First-principles data

r²SCAN run on PdAg3Au2 [P6/mmm] finished: reflectance (λ = 450 nm) = 56 %, reflectance (λ = 550 nm) = 62 %, reflectance (λ = 633 nm) = 64 %, reflectance (λ = 650 nm) = 65 %
r²SCAN run on Sc2Rh3In [P4/mmm] finished: E_f = -0.92 eV atom⁻¹
HSE run on ZnSe [Fm-3m], +3% biaxial strain in the (001) plane, other dimensions held finished: lowest ω_opt(Γ) (< 0 if imaginary) = -87.51 cm⁻¹
r2SCAN+rVV10 run on C15H10Cl3HgN3O [P-1] finished: E_f = -0.13 eV atom⁻¹
r²SCAN run on EuMg3SiN4 [I41/a] finished: closest Si–N contact distance = 1.76 angstrom, closest Mg–N contact distance = 2.00 angstrom, closest Eu–N contact distance = 2.63 angstrom
GGA-PBEsol run on LuNbS4 [C2/c] finished: lowest ω_opt(Γ) (< 0 if imaginary) = 69.01 cm⁻¹
r²SCAN run on Ta4Nb2Zn3C3 [C2/c] finished: computed bandgap energy = 0.00 eV
r²SCAN run on Al3Sn(BO3)4 [R32] finished: B/G = 1.94, longitudinal sound velocity = 9.14 km s⁻¹, v_t = 5.05 km s⁻¹, Debye-averaged speed of sound = 5.63 km s⁻¹, Debye temperature = 806 K, minimum phonon thermal conductivity = 2.5 W/m·K
r²SCAN run on V7Ru5Pd4 [P4mm] finished: density ρ = 9.61 g/cc, energy relative to competing phases = 95 meV/atom, E_coh = 5.26 eV atom⁻¹, electronic density of states at the Fermi level N(E_F) = 0.82 per eV per atom
revPBE run on PdGa [P213] finished: E_f = -0.63 eV atom⁻¹ [experiment: formation enthalpy = -143 kJ/mol (by high-temperature direct synthesis calorimetry)]
r²SCAN run on CaGa4O7 [Pmn21] finished: Kurtz–Perry effective second-harmonic generation coefficient d_KP = 0.86 pm/V, maximum SHG coefficient d for parallel pump and harmonic polarizations = 1.43 pm/V, Miller's rule coefficient Δ = 0.093 pm/V
a hybrid's calculation of manganese's light (HSE06 ΔSCF on r2SCAN+U's structure, scaled to measurement) run on CaMgS2 [R-3m] finished: E_em(Mn²⁺) = 1.997 eV
r²SCAN run on Ta5Rh4Pd [P4/mmm] finished: intraband plasma frequency = 6.20 eV, RMS Fermi velocity = 5.68 ×10⁵ m/s, ρ·λ = 7.62 ×10⁻¹⁶ Ω m², minimum plasma energy ħω_p = 5.21 eV, max. plasma freq. = 6.64 eV, best-axis ρλ = 6.68 ×10⁻¹⁶ Ω m²
r2SCAN with spin–orbit coupling run on HfZrMnCo [F-43m] finished: Co orbital moment for magnetization along the c axis = 0.050 Bohr magnetons, orbital moment of Mn for a-axis magnetisation = -0.006 Bohr magnetons, orbital moment of Co for a-axis magnetisation = 0.047 Bohr magnetons
r2SCAN+rVV10 run on Fr2AgInCl6 [Fm-3m] finished: occupied Cl 3p band center relative to the valence band maximum = -2.13 eV
r²SCAN run on non-crystalline Se75Ge25 (remark: a learned potential made the glass) finished: static dielectric constant = 8.148